Simulation summary

hexagonal diamond Si, ε_[0001] = +1%, uniaxial
functional: DFT-LDA
lowest optical phonon at the zone centre (negative if imaginary): 99.57 cm⁻¹

orthorhombic Ta₂O₅ in Pnma, #62, lattice parameters set to V₂O₅ values
functional: AM05
calculated smallest direct gap: 3.312 eV
measured: unstrained Ta2O5 (Amm2): band gap = 4.0 eV (powder, diffuse reflectance)